crystal  space group  system  measured  functional  result
triclinic dimagnesium diborate  -  -  -  DFT (r2SCAN)  rms displacement along one axis at 0 K (Mg) 0.050 Å; rms displacement along one axis at 0 K (B) 0.051 Å; rms displacement along one axis at 0 K (O) 0.055 Å
monoclinic lithium titanium pyrophosphate  P21, No. 4  -  -  r2SCAN+U and HSE06  strongest infrared line 1079 cm-1; strongest infrared line's intensity 1374 km/mol; total infrared intensity 9661 km/mol; highest polar longitudinal frequency 1249 cm-1
tetragonal Zr4Ti4ZnAg3  I4mm, No. 107  -  -  hybrid DFT (HSE06)  density of states within about 0.4 eV of the Fermi level 0.504 states/eV per atom
trigonal Mg2CdBr6  P-31m, No. 162  -  -  hybrid DFT (HSE06)  calculated layer band gap 5.19 eV
rhombohedral RaAgF6  R-3m, No. 166  -  -  DFT (r2SCAN)  permittivity at 633 nm (ε1) 4.5; permittivity at 633 nm (ε2) 0.34
CsLiHgTe2  I-4m2  La on Hg's site  -  hybrid DFT (HSE06)  transition level above valence band (+1/0) 1.49 eV; transition level below conduction band (+1/0) 0.01 eV
hexagonal La2ZnGeC6  P-6m2, No. 187  -  -  DFT (PBEsol)  bulk modulus 135 GPa
monoclinic Ta2PdSe2S4  C2/m, No. 12  -  -  r2SCAN+rVV10  mean Bader charge (Pd) 0.21 e; mean Bader charge (Ta) 2.02 e; mean Bader charge (Se) -0.53 e; mean Bader charge (S) -0.80 e
monoclinic Mg4CdZnS6  P2/m, No. 10  -  -  DFT (PBEsol)  mean electron mass 0.30 m_e
K3Ba2OsO6  C2/m  -  -  DFT (r2SCAN)  calculated band gap 1.56 eV
monoclinic tritin tetraoxide  P21/c, No. 14  -  Sn3O4 (P21/c): band gap 2.46 eV (powder, nanostructure, UV-vis diffuse reflectance)  hybrid DFT (HSE06)  calculated band gap 2.46 eV
orthorhombic KV4O10  Cmcm, No. 63  -  -  hybrid DFT (HSE06)  sizes of the largest moments within atomic spheres (V) 0.31 μB
triclinic Lu3TaO7  P-1, No. 2  -  -  DFT (r2SCAN)  bulk over shear modulus 1.94; longitudinal sound speed 5.48 km/s; transverse sound speed 3.03 km/s; mean sound speed 3.38 km/s; Debye temperature 431 K; minimum lattice thermal conductivity 1.2 W/(m K)
4H-carborundum  -  Ta-on-C substitution, Wyckoff position 2a (0, 0, 0.19)  -  r2SCAN with HSE06 band edges  relaxation energy (electron capture at charge +2) 0.44 eV; mean phonon energy (electron capture at charge +2) 57 meV; lower bound on the Huang Rhys factor (electron capture at charge +2) 7.7
orthorhombic CsPtUSe3  Cmcm, No. 63  -  -  r2SCAN+rVV10  calculated band gap with spin-orbit coupling 0.00 eV
hexagonal La6NiTe2  P-62m, No. 189  -  -  r2SCAN+rVV10  electrons per atom (filled shells, Te 5s) 1.6; band centre from the Fermi level (filled shells, Te 5s) -12.08 eV; electrons per atom (filled shells, Te 5p) 4.2; band centre from the Fermi level (filled shells, Te 5p) -3.97 eV